For Li, the electron affinity is 0.62 eV.

The electron affinity of Be is not positive, as its atom forms no stable anion.